First-principles data

Calculations on F1 N1 Zr1 in F4̄3m (+1% uniaxial strain along [001]) with GW (G0W0@PBE) yield a computed band gap of 4.33 eV. With DFT (PBEsol), we obtain for Sc1 Th2 in I4/mmm a computed band gap of 0.00 eV. With HSE06 hybrid DFT, we obtain for C4 K9 N11 in P1̄ a computed band gap of 3.98 eV. Calculations on YBi2O4Cl in P4/mmm with HSE06 hybrid DFT yield a computed band gap of 2.43 eV. As measured, YBi2O4Cl (P4/mmm) has a band gap of 2.5 eV (powder, diffuse reflectance). Calculations on Cs2AgBiBr6 in Fm-3m (at 6 GPa) with HSE06@PBE yield a computed band gap of 1.81 eV. Measurements on Cs2AgBiBr6 (cubic double perovskite (elpasolite), Fm-3m) at ambient pressure find a band gap of 2.1 eV (powder, diffuse reflectance UV-vis). With an optimally tuned hybrid with spin-orbit coupling, we obtain for hexagonal LiIO₃ a computed band gap of 6.26 eV. Experiment gives LiIO3 (P63) a band gap of 4.0 eV (room-temperature experimental gap). Calculations on LiTl2AuF6 in I4/mmm with HSE06 hybrid DFT yield a computed band gap of 2.89 eV. Calculations on Cu1 Ge1 S7 Sm3 in P6₃ with HSE06 hybrid DFT (remark: 4f levels left out) yield a computed band gap of 2.65 eV. In the lab, it shows a band gap of 2.29 eV (hexagonal, approximate). Calculations on 1T-HfSe₂ in P3̄m1 with GW (G0W0@PBE) yield a computed band gap of 0.89 eV. Experimentally, HfSe2 (P-3m1) has a band gap of 1.13 eV (1T octahedral layered). With DFT (PBE), we obtain for bcc Nb a computed band gap of 0.00 eV. Experiment gives Nb (Im-3m) a band gap of 0 eV (a metal, no gap). Calculations on zinc-blende InP in F-43m (at 4 GPa) with GW (G0W0@PBE) yield a computed band gap of 1.62 eV. Experiment gives InP (cubic (-43m), F-43m) at ambient pressure a band gap of 1.35 eV. Calculations on Sc2Ti2Si2H in I4/mmm with r2SCAN+rVV10 yield a computed band gap of 0.00 eV. Calculations on As2 Na2 O1 V2 in I4/mmm with r2SCAN meta-GGA yield a computed band gap of 0.00 eV. With r2SCAN meta-GGA, we obtain for the (100) facet of Al6 Cu1 Ir1 Mo1 in I4mm (6.0 Å film) a computed band gap of 0.00 eV. With HSE06@PBE, we obtain for Ge1 O2 in Cc a computed band gap of 5.46 eV. When Ge1 O2 (amorphous) is measured, the optical gap is 5.63 eV. Calculations on Al2 Ba1 Pd3 in P6/mmm with r2SCAN meta-GGA yield a computed band gap of 0.00 eV. Calculations on BiF3 in R-3 with HSE06+D3 yield a computed band gap of 6.00 eV. Calculations on Rb2IBr in P4/mmm with HSEsol yield a computed band gap of 4.98 eV. Calculations on Sb2 Se1 Te2 in P2₁/m with r2SCAN+rVV10 yield a computed band gap of 0.41 eV. As measured, Sb2 Se1 Te2 (alloy, R-3m) has a band gap of 0.42 eV (98 K, FTIR). With PW91, we obtain for ordered Ga₀.₅In₀.₅N in P4/mmm (on the lattice of GaScN2) a computed band gap of 0.00 eV. Experiment gives Ga0.5In0.5N (alloy, wurtzite, P63mc) a band gap of 1.75 eV (film, 295 K, optical absorption). With DFT (PBEsol), we obtain for Ag4 Te3 Tl1 in P4/mmm a computed band gap of 0.00 eV. With HSE06 hybrid DFT, we obtain for Br1 K1 O3 in R3m (+3.6% biaxial strain in the (0001) plane) (remark: doubtful: the step to a band edge, which was taken from another method's bands, may not hold here) a computed band gap of 5.32 eV. Calculations on Ba2 P2 S1 Th1 in P3̄m1 with HSE06 hybrid DFT yield a computed band gap of 1.22 eV. Calculations on Cd3 Cu1 Rb1 S4 in R3m with HSE06 hybrid DFT yield a computed band gap of 1.13 eV.